BiCmO2Cl2 (P4mm) was studied in DFT-r2SCAN, where its distance to the next valence band of its spin equals 0.00 eV. Within DFT-r2SCAN, monoclinic Ti₂FeRu₄RhB₂ (P2/m) is found to have a resistivity times mean free path along worst axis of 30.7 ×10⁻¹⁶ Ω m² and a spin polarisation of current of 1 %. tetragonal La₂Ni₄Sb₃As (P-4m2) was studied in DFT-r2SCAN, where its density equals 8.11 g/cm³. Within DFT-r2SCAN, Sr2PdAg3Zn4 (P-4m2) is found to have a quadrupole coupling size (Pd) of 75.4 MHz and a highest NQR line (Pd) of 22.6 MHz. Within DFT-r2SCAN, tetragonal calcium copper zinc arsenide (Ca₂Cu₃ZnAs₄) (P-4m2) is found to have a unscreened plasma energy of free electrons of 4.62 eV, a least unscreened plasma energy over polarisations of 0.73 eV, a lowest plasmon of 15.00 eV, a sunlight absorbed by an opaque piece of 51 %, a daylight through a 10 nm film of 30 % and a width of hyperbolic range of 1.03 eV. Sc2Ni4AlSi3 (P-4m2) (+1.12% shear strain between [110] and [001]) was studied in vdW-DF-C09, where its calculated band gap equals 0.00 eV. monoclinic Sc₄AsSe₄ (C2/m) was studied in HSEsol, where its volume equals 21.6 Å³ per atom. Cu5Zn4In (P4/mmm) (-1.6% uniaxial strain along [110]) was studied in DFT-r2SCAN, where its mean transverse strain equals 0.518 %. monoclinic C₆H₇ClCoN₂O₃ (P2₁/c) was studied in r²SCAN+rVV10, where its net moment equals 0.00 μB per atom. Within r²SCAN+rVV10, Ru₄Si₃(001)/CaS(100) is found to have a shortest distance across of 2.31 Å and an interface dipole of 1.47 eV. Within DFT-r2SCAN, Y3Cu2B2N3 (I4/mmm) is found to have an elastic constant (C11) of 276 GPa, an elastic constant (C12) of 138 GPa, an elastic constant (C13) of 86.1 GPa, an elastic constant (C33) of 376 GPa, an elastic constant (C44) of 109 GPa and an elastic constant (C66) of 128 GPa. Within r²SCAN+rVV10, tetragonal K₂ZnSiTe₄ (I-42m) is found to have an energy above hull of 0.0 meV/atom, a cohesive energy of 3.03 eV/atom, a density of 4.56 g/cm³ and a formation energy with spin-orbit coupling of -0.730 eV/atom. Within DFT-r2SCAN, monoclinic potassium aluminum oxide (K₃AlO₃) (C2/m) is found to have a calculated least direct gap of 3.67 eV. tetragonal potassium calcium tantalum oxide (K₂CaTa₂O₇) (I4/mmm) was studied in SevenNet-0 (machine-learned potential), where its bulk modulus equals 95 GPa. The (100) facet of tetragonal platinum tin silicide (Pt₅SnSi) (P4/mmm) (terminated by a half-occupied layer of Pt₂Sn over Pt₃Si) was studied in DFT-r2SCAN, where its surface energy equals 1.85 J/m². orthorhombic europium(III) fluoride was studied in vdW-DF3-opt2, where its calculated band gap equals 0.00 eV. BiNi8CuSn2 (P3m1) was studied in DFT-r2SCAN, where its energy of formation equals 0.06 eV per atom. Within r²SCAN+U, monoclinic bismuth iron oxide (Bi₃FeO₇) (P2₁) is found to have a mean phonon frequency of 286 cm-1, a Debye temperature of the mean phonon frequency of 549 K, a widest phonon gap of 7 cm-1, a zero point energy of 53.3 meV/atom and an isochoric specific heat at 298 K of 0.286 J/(g K). AlAuB4 (P6/mmm) (on the lattice of MgAuB4) was studied in mBEEF, where its density of states within about 0.2 eV of the Fermi level equals 0.128 states/eV per atom. orthorhombic BaCuScTeSe₂ (Cmcm) was studied in r²SCAN+rVV10 (remark: without LO-TO splitting), where its top optical phonon equals 247 cm⁻¹. orthorhombic barium calcium magnesium selenide (BaCa₂MgSe₄) (Cmcm) was studied in r²SCAN+rVV10, where its shear modulus equals 21.8 GPa, its Young's modulus equals 56.6 GPa, its Poisson ratio equals 0.30, its density equals 4.16 g/cm³, its hydrostatic bulk modulus equals 45.9 GPa and its universal anisotropy index equals 1.8. Conduction electrons in orthorhombic Ba(BF₄)F (Pmn2₁) was studied in HSE06 + SOC, where its highest power factor over relaxation time (300 K) equals 3.1 ×10¹⁰ W/(m K² s), its highest power factor over relaxation time (600 K) equals 8.5 ×10¹⁰ W/(m K² s) and its highest power factor over relaxation time (900 K) equals 15 ×10¹⁰ W/(m K² s). Within DFT-r2SCAN, orthorhombic InGa₃Sb₃As (Pmm2) (uniaxial strain ∥ [100]: +0.75%) is found to have a lattice constant a of 4.360 Å, a lattice constant b of 8.700 Å, a lattice constant c of 6.082 Å, a density of 5.500 g/cm³, a mean distance to the nearest neighbour of 2.603 Å and a shortest distance from As to its first shell of neighbours of 2.500 Å. Within DD-RSH-CAM, tetragonal CdZnSi₂Sb₄ (I-4) is found to have a calculated band gap of 0.83 eV. tetragonal La₂PdAu₄Ga₃ intermetallic (P-4m2) was studied in DFT-r2SCAN, where its states at the Fermi level equals 0.56 per eV per atom. orthorhombic lanthanum aluminum telluride (La₂AlTe) (Cmcm) was studied in r²SCAN+rVV10, where its log moment slope with log volume equals -1.75 and its hydrostatic bulk modulus equals 54.7 GPa. Experimentally, In3AlP4 (alloy, P63mc) has a band gap of 2.05 eV (nanostructure, 300 K, cathodoluminescence). Within M06-SX, orthorhombic indium aluminum phosphide (In₃AlP₄) (Pmm2) is found to have a calculated band gap of 1.99 eV. Within DFT-PBEsol, a (10-10) film of Zr6CO2 (about 15 Å thick (on the ordered crystal's own axes), with S for the outermost O) is found to have a mean distance to the nearest neighbour of 2.261 Å, a height between the outermost atoms of 14.14 Å and a distance from a replaced site to the nearest atom of the rest of the film of 2.449 Å. monoclinic Fe₂Se₃S (Pm) was studied in DFT-HSE06, where its calculated band gap equals 1.61 eV. Within r²SCAN+U, K2SrCu(NO2)6 (Fmmm) is found to have a net moment of 0.00 μB per atom. cubic ZrTl₆ intermetallic (Fm-3m) was studied in DFT-r2SCAN, where its volume equals 28.2 Å³ per atom. Within DFT-r2SCAN, monoclinic Ag₂CdSiS₄ (Pc) (temperature: 300, grain: 20) is found to have a lattice thermal conductivity along c at 300 K by the Boltzmann equation in r2SCAN of 0.55 W/(m K).